Calculated properties

According to r2SCAN, SnAgDy [P63mc] has a vibrational entropy (50 K) of 19.8 J/(mol K), a vibrational entropy (100 K) of 54.6 J/(mol K), a vibrational entropy (200 K) of 100.8 J/(mol K), a vibrational entropy (298 K) of 129.3 J/(mol K), a vibrational entropy (600 K) of 180.9 J/(mol K) and a vibrational entropy (1000 K) of 219.0 J/(mol K).
According to r2SCAN, Cu [Fm-3m] has a vibrational entropy (50 K) of 2.1 J/(mol K), a vibrational entropy (100 K) of 9.4 J/(mol K), a vibrational entropy (200 K) of 22.5 J/(mol K), a vibrational entropy (298 K) of 31.6 J/(mol K), a vibrational entropy (600 K) of 48.5 J/(mol K) and a vibrational entropy (1000 K) of 61.1 J/(mol K). Experimentally, it has a standard entropy of 33.1 J/(mol K) (fcc, 298 K).
At the r2SCAN level, ThB4O8 [C2/c] shows a vibrational entropy (50 K) of 8 J/(mol K), a vibrational entropy (100 K) of 27 J/(mol K), a vibrational entropy (200 K) of 81 J/(mol K), a vibrational entropy (298 K) of 136 J/(mol K), a vibrational entropy (600 K) of 289 J/(mol K) and a vibrational entropy (1000 K) of 433 J/(mol K).
At the r2SCAN level, SnMgSr [Pnma] shows a vibrational entropy (50 K) of 15.9 J/(mol K), a vibrational entropy (100 K) of 46.2 J/(mol K), a vibrational entropy (200 K) of 90.0 J/(mol K), a vibrational entropy (298 K) of 118.2 J/(mol K), a vibrational entropy (600 K) of 169.2 J/(mol K) and a vibrational entropy (1000 K) of 207.3 J/(mol K).
At the r²SCAN+rVV10 level, MnMgSe2 [P-4m2] shows a vibrational entropy (50 K) of 19.6 J/(mol K), a vibrational entropy (100 K) of 51.6 J/(mol K), a vibrational entropy (200 K) of 103.2 J/(mol K), a vibrational entropy (298 K) of 139.2 J/(mol K), a vibrational entropy (600 K) of 206.4 J/(mol K) and a vibrational entropy (1000 K) of 256.8 J/(mol K).
At the r²SCAN+rVV10 level, YAgP2S6 [P-31c] shows a vibrational entropy (50 K) of 50 J/(mol K), a vibrational entropy (100 K) of 116 J/(mol K), a vibrational entropy (200 K) of 225 J/(mol K), a vibrational entropy (298 K) of 305 J/(mol K), a vibrational entropy (600 K) of 465 J/(mol K) and a vibrational entropy (1000 K) of 589 J/(mol K).
According to r2SCAN, KNaTeO3·3H2O [P31c] has a vibrational entropy (50 K) of 27 J/(mol K), a vibrational entropy (100 K) of 86 J/(mol K), a vibrational entropy (200 K) of 190 J/(mol K), a vibrational entropy (298 K) of 272 J/(mol K), a vibrational entropy (600 K) of 447 J/(mol K) and a vibrational entropy (1000 K) of 600 J/(mol K).
According to r2SCAN, SrBaO2 [R-3m] has a vibrational entropy (50 K) of 12.8 J/(mol K), a vibrational entropy (100 K) of 41.6 J/(mol K), a vibrational entropy (200 K) of 91.6 J/(mol K), a vibrational entropy (298 K) of 126.8 J/(mol K), a vibrational entropy (600 K) of 193.6 J/(mol K) and a vibrational entropy (1000 K) of 244.0 J/(mol K).
According to r2SCAN, NbEuBa2O6 [C2/c] has a vibrational entropy (50 K) of 29 J/(mol K), a vibrational entropy (100 K) of 90 J/(mol K), a vibrational entropy (200 K) of 195 J/(mol K), a vibrational entropy (298 K) of 274 J/(mol K), a vibrational entropy (600 K) of 433 J/(mol K) and a vibrational entropy (1000 K) of 556 J/(mol K).
At the r²SCAN+rVV10 level, AgCuGa2Te2Se2 [C2] shows a vibrational entropy (50 K) of 56.0 J/(mol K), a vibrational entropy (100 K) of 134.4 J/(mol K), a vibrational entropy (200 K) of 248.8 J/(mol K), a vibrational entropy (298 K) of 324.0 J/(mol K), a vibrational entropy (600 K) of 460.0 J/(mol K) and a vibrational entropy (1000 K) of 561.6 J/(mol K).
At the r2SCAN level, BaSr3O4 [Pm-3m] shows a vibrational entropy (50 K) of 20.8 J/(mol K), a vibrational entropy (100 K) of 76.0 J/(mol K), a vibrational entropy (200 K) of 173.6 J/(mol K), a vibrational entropy (298 K) of 243.2 J/(mol K), a vibrational entropy (600 K) of 376.0 J/(mol K) and a vibrational entropy (1000 K) of 476.8 J/(mol K).
At the r²SCAN+U level, stillwellite (CeSiBO5) [P31] shows a vibrational entropy (50 K) of 7.2 J/(mol K), a vibrational entropy (100 K) of 28.0 J/(mol K), a vibrational entropy (200 K) of 76.0 J/(mol K), a vibrational entropy (298 K) of 119.2 J/(mol K), a vibrational entropy (600 K) of 222.4 J/(mol K) and a vibrational entropy (1000 K) of 314.4 J/(mol K).
According to r²SCAN+rVV10, LiInSe2 [Pna21] has a vibrational entropy (50 K) of 23.2 J/(mol K), a vibrational entropy (100 K) of 55.2 J/(mol K), a vibrational entropy (200 K) of 106.0 J/(mol K), a vibrational entropy (298 K) of 141.2 J/(mol K), a vibrational entropy (600 K) of 208.0 J/(mol K) and a vibrational entropy (1000 K) of 258.0 J/(mol K). As measured, it has a standard entropy of 146.6 J/(mol K) (298.15 K, adiabatic calorimetry).
According to r²SCAN+rVV10, Cu(IO3)2·2H2O [P21/c] has a vibrational entropy (50 K) of 26 J/(mol K), a vibrational entropy (100 K) of 78 J/(mol K), a vibrational entropy (200 K) of 180 J/(mol K), a vibrational entropy (298 K) of 262 J/(mol K), a vibrational entropy (600 K) of 450 J/(mol K) and a vibrational entropy (1000 K) of 610 J/(mol K).
According to r2SCAN, CdNi4Dy [F-43m] has a vibrational entropy (50 K) of 16.8 J/(mol K), a vibrational entropy (100 K) of 64.2 J/(mol K), a vibrational entropy (200 K) of 145.8 J/(mol K), a vibrational entropy (298 K) of 200.4 J/(mol K), a vibrational entropy (600 K) of 301.8 J/(mol K) and a vibrational entropy (1000 K) of 378.0 J/(mol K).
At the r²SCAN+rVV10 level, TlGeI3 [Pnma] shows a vibrational entropy (50 K) of 79.0 J/(mol K), a vibrational entropy (100 K) of 151.0 J/(mol K), a vibrational entropy (200 K) of 233.0 J/(mol K), a vibrational entropy (298 K) of 282.0 J/(mol K), a vibrational entropy (600 K) of 368.5 J/(mol K) and a vibrational entropy (1000 K) of 432.0 J/(mol K).